When NdS (Fm-3m, 8 atoms per cell, diffraction) is measured, the volume of the unit cell is 186.7 Å³.

When H7C6SClO4 (P212121, Z = 4, 100 K, diffraction) is measured, the volume of the unit cell is 806.7 Å³.

Researchers measured C10H11NOS (P-1, Z = 2, 298 K, diffraction) and found that its volume of the unit cell is 460.1 Å³.

When RhSn2 (CuAl2 type (C16), I4/mcm, 12 atoms per cell, high-temperature modification, X-ray diffraction) is measured, the volume of the unit cell is 231 Å³.

When AlAs (zinc blende, F-43m, Z = 4) is measured, the volume of the unit cell is 179.3 Å³.

Researchers measured HgI2 (α (red, tetragonal), P42/nmc, 6 atoms per cell) and found that its volume of the unit cell is 236.8 Å³.

Researchers measured Sb (A7, R-3m, hexagonal axes, 6 atoms per cell, 78 K) and found that its volume of the unit cell is 180 Å³.

When Y2Ti2O7 (pyrochlore, Fd-3m, 88 atoms per cell, X-ray diffraction) is measured, the volume of the unit cell is 1027 Å³.